According to HSE06, Na3Cu2O4 (space group P21/c) has a largest sphere-integrated Cu moment magnitude of 0.69 Bohr magnetons.

According to r²SCAN, Fe2Co2Pt3 (space group Cmmm) has an average QTAIM atomic volume of Fe of 10.3 Å³, an average QTAIM atomic volume of Co of 10.1 Å³ and an average QTAIM atomic volume of Pt of 17.5 Å³.

At the PBEsol level, SrMg2Pt (space group Cmcm) shows a N(E) within ~0.2 eV of E_F of 0.541 states/eV per atom, a Voigt–Reuss–Hill shear modulus of 24.05 GPa, a Young's modulus E in the Hill approximation of 61.20 GPa, a ν (Hill average) of 0.272, a polycrystalline longitudinal elastic wave velocity v_l of 3.675 km/s and a transverse sound velocity v_t of the polycrystalline aggregate of 2.056 km/s.

According to vdW-DF3-opt2, K3SmGa3B12S12I (space group P6322) has an a-axis lattice constant of 12.848 Å and a unit cell dimension c of 9.259 Å. Measurements on it find a = 12.921, c = 9.318 Å (293 K, diffraction).